First-principles data

r²SCAN predicts that Zr3ZnAl (Cmcm, orthorhombic) has a plasma frequency of 2.62 eV, a rms Fermi velocity of 2.84 ×10⁵ m/s, a resistivity times mean free path of 24.5 ×10⁻¹⁶ Ω m², a lowest plasma frequency of 1.47 eV, a highest plasma frequency of 3.12 eV and a resistivity times mean free path along best axis of 18.2 ×10⁻¹⁶ Ω m².
r²SCAN predicts that CaYAg6 (Pm-3, cubic) has a plasma frequency of 4.02 eV, a rms Fermi velocity of 4.60 ×10⁵ m/s and a resistivity times mean free path of 16.0 ×10⁻¹⁶ Ω m².
r²SCAN predicts that La2Rh4Ge3As (P-4m2, tetragonal) has a plasma frequency of 3.76 eV, a rms Fermi velocity of 4.63 ×10⁵ m/s, a resistivity times mean free path of 16.9 ×10⁻¹⁶ Ω m², a lowest plasma frequency of 2.44 eV, a highest plasma frequency of 4.26 eV and a resistivity times mean free path along best axis of 13.0 ×10⁻¹⁶ Ω m².
r2SCAN+rVV10 predicts that Cs3Tl2AgBr9 (P-3m1, trigonal) has a plasma frequency of 2.01 eV, a rms Fermi velocity of 7.72 ×10⁵ m/s, a resistivity times mean free path of 95.8 ×10⁻¹⁶ Ω m², a lowest plasma frequency of 1.71 eV, a highest plasma frequency of 2.15 eV and a resistivity times mean free path along best axis of 83.0 ×10⁻¹⁶ Ω m².
r²SCAN predicts that Hf2Cr3Al (R-3m, rhombohedral) has a plasma frequency of 1.60 eV, a rms Fermi velocity of 1.45 ×10⁵ m/s, a resistivity times mean free path of 29.9 ×10⁻¹⁶ Ω m², a lowest plasma frequency of 1.48 eV, a highest plasma frequency of 1.81 eV and a resistivity times mean free path along best axis of 23.3 ×10⁻¹⁶ Ω m².
r²SCAN predicts that Ta2MoCr (P4/mmm, tetragonal) has a plasma frequency of 5.89 eV, a rms Fermi velocity of 4.89 ×10⁵ m/s, a resistivity times mean free path of 7.66 ×10⁻¹⁶ Ω m², a lowest plasma frequency of 4.44 eV, a highest plasma frequency of 6.50 eV and a resistivity times mean free path along best axis of 6.25 ×10⁻¹⁶ Ω m².
r²SCAN predicts that Ba3Y2OsO9 (P-3m1, trigonal) has a plasma frequency of 1.10 eV, a rms Fermi velocity of 1.34 ×10⁵ m/s, a resistivity times mean free path of 58.4 ×10⁻¹⁶ Ω m², a lowest plasma frequency of 0.62 eV, a highest plasma frequency of 1.27 eV and a resistivity times mean free path along best axis of 44.6 ×10⁻¹⁶ Ω m².
r²SCAN gives CrNi14Zn (P4/mmm) a plasma frequency of 4.26 eV, a rms Fermi velocity of 2.77 ×10⁵ m/s, a resistivity times mean free path of 9.48 ×10⁻¹⁶ Ω m², a lowest plasma frequency of 3.64 eV, a highest plasma frequency of 4.54 eV and a resistivity times mean free path along best axis of 8.71 ×10⁻¹⁶ Ω m².
r²SCAN predicts that La6Ge2Bi (Immm, orthorhombic) has a plasma frequency of 1.57 eV, a rms Fermi velocity of 2.04 ×10⁵ m/s, a resistivity times mean free path of 44.0 ×10⁻¹⁶ Ω m², a lowest plasma frequency of 1.49 eV, a highest plasma frequency of 1.72 eV and a resistivity times mean free path along best axis of 38.0 ×10⁻¹⁶ Ω m².
r²SCAN gives GdCuAl3 (I4mm) a plasma frequency of 4.31 eV, a rms Fermi velocity of 7.33 ×10⁵ m/s, a resistivity times mean free path of 20.7 ×10⁻¹⁶ Ω m², a lowest plasma frequency of 3.62 eV, a highest plasma frequency of 4.62 eV and a resistivity times mean free path along best axis of 19.1 ×10⁻¹⁶ Ω m². Measurements on it find a plasma energy of 3.38 eV (in the basal plane, 295 K, Drude-Lorentz fit of reflectivity).
r²SCAN predicts that Ni6Ga2H (Fm-3m) has a plasma frequency of 3.22 eV, a rms Fermi velocity of 2.37 ×10⁵ m/s, a resistivity times mean free path of 13.6 ×10⁻¹⁶ Ω m² and a spin polarisation of current of -7 %.
r2SCAN+U predicts that Ag3NiBr2F6 (C2/m, monoclinic) has a plasma frequency of 0.53 eV, a rms Fermi velocity of 1.03 ×10⁵ m/s, a resistivity times mean free path of 211 ×10⁻¹⁶ Ω m², a lowest plasma frequency of 0.42 eV, a highest plasma frequency of 0.69 eV and a resistivity times mean free path along best axis of 159 ×10⁻¹⁶ Ω m².
r²SCAN predicts that Sc6Co5Pt (Cmmm, orthorhombic) has a plasma frequency of 4.28 eV, a rms Fermi velocity of 5.66 ×10⁵ m/s, a resistivity times mean free path of 15.8 ×10⁻¹⁶ Ω m², a lowest plasma frequency of 4.16 eV, a highest plasma frequency of 4.42 eV and a resistivity times mean free path along best axis of 14.9 ×10⁻¹⁶ Ω m².
r²SCAN gives MnAl3 (Pmmn, orthorhombic) a plasma frequency of 2.08 eV, a rms Fermi velocity of 3.28 ×10⁵ m/s, a resistivity times mean free path of 41.8 ×10⁻¹⁶ Ω m², a lowest plasma frequency of 1.27 eV, a highest plasma frequency of 2.73 eV and a resistivity times mean free path along best axis of 28.8 ×10⁻¹⁶ Ω m².
r²SCAN gives Li2PaTi2S6 (C2/m, monoclinic) a plasma frequency of 0.52 eV, a rms Fermi velocity of 1.05 ×10⁵ m/s, a resistivity times mean free path of 207 ×10⁻¹⁶ Ω m², a lowest plasma frequency of 0.03 eV, a highest plasma frequency of 0.79 eV and a resistivity times mean free path along best axis of 94.4 ×10⁻¹⁶ Ω m².
r²SCAN gives YSc5Ga6 (Immm, orthorhombic) a plasma frequency of 3.74 eV, a rms Fermi velocity of 5.08 ×10⁵ m/s, a resistivity times mean free path of 20.5 ×10⁻¹⁶ Ω m², a lowest plasma frequency of 3.67 eV, a highest plasma frequency of 3.85 eV and a resistivity times mean free path along best axis of 19.6 ×10⁻¹⁶ Ω m².
r²SCAN gives Au3In2Sn (P21/m, monoclinic) a plasma frequency of 6.56 eV, a rms Fermi velocity of 9.99 ×10⁵ m/s, a resistivity times mean free path of 12.0 ×10⁻¹⁶ Ω m², a lowest plasma frequency of 5.97 eV, a highest plasma frequency of 7.10 eV and a resistivity times mean free path along best axis of 10.4 ×10⁻¹⁶ Ω m².
r²SCAN gives Ca2FePt3Ge4 (P-4m2, tetragonal) a plasma frequency of 2.57 eV, a rms Fermi velocity of 3.33 ×10⁵ m/s, a resistivity times mean free path of 27.0 ×10⁻¹⁶ Ω m², a lowest plasma frequency of 1.62 eV, a highest plasma frequency of 2.93 eV and a resistivity times mean free path along best axis of 21.3 ×10⁻¹⁶ Ω m².
r²SCAN predicts that Ca2RuIr3Si4 (P-4m2, tetragonal) has a plasma frequency of 4.43 eV, a rms Fermi velocity of 5.57 ×10⁵ m/s, a resistivity times mean free path of 14.9 ×10⁻¹⁶ Ω m², a lowest plasma frequency of 3.05 eV, a highest plasma frequency of 4.97 eV and a resistivity times mean free path along best axis of 11.9 ×10⁻¹⁶ Ω m².
r²SCAN predicts that Gd2CoSi2 (C2/m, monoclinic) has a plasma frequency of 2.22 eV, a rms Fermi velocity of 2.48 ×10⁵ m/s, a resistivity times mean free path of 27.3 ×10⁻¹⁶ Ω m², a lowest plasma frequency of 1.66 eV, a highest plasma frequency of 2.79 eV and a resistivity times mean free path along best axis of 18.7 ×10⁻¹⁶ Ω m².
r²SCAN gives AgZnGa (C2/m, monoclinic) a plasma frequency of 7.17 eV, a rms Fermi velocity of 10.8 ×10⁵ m/s, a resistivity times mean free path of 10.8 ×10⁻¹⁶ Ω m², a lowest plasma frequency of 6.77 eV, a highest plasma frequency of 7.58 eV and a resistivity times mean free path along best axis of 9.92 ×10⁻¹⁶ Ω m².
r²SCAN gives La5CoGa2 (Pbam, orthorhombic) a plasma frequency of 1.93 eV, a rms Fermi velocity of 2.30 ×10⁵ m/s, a resistivity times mean free path of 32.8 ×10⁻¹⁶ Ω m², a lowest plasma frequency of 1.64 eV, a highest plasma frequency of 2.07 eV and a resistivity times mean free path along best axis of 30.0 ×10⁻¹⁶ Ω m².
r²SCAN gives Ir2B3 (P63/mmc, hexagonal) a plasma frequency of 4.70 eV, a rms Fermi velocity of 6.41 ×10⁵ m/s, a resistivity times mean free path of 14.8 ×10⁻¹⁶ Ω m², a lowest plasma frequency of 2.16 eV, a highest plasma frequency of 5.55 eV and a resistivity times mean free path along best axis of 10.7 ×10⁻¹⁶ Ω m².
r²SCAN gives La7AsN5 (Cmcm, orthorhombic) a plasma frequency of 2.23 eV, a rms Fermi velocity of 3.74 ×10⁵ m/s, a resistivity times mean free path of 39.7 ×10⁻¹⁶ Ω m², a lowest plasma frequency of 1.16 eV, a highest plasma frequency of 2.80 eV and a resistivity times mean free path along best axis of 26.6 ×10⁻¹⁶ Ω m².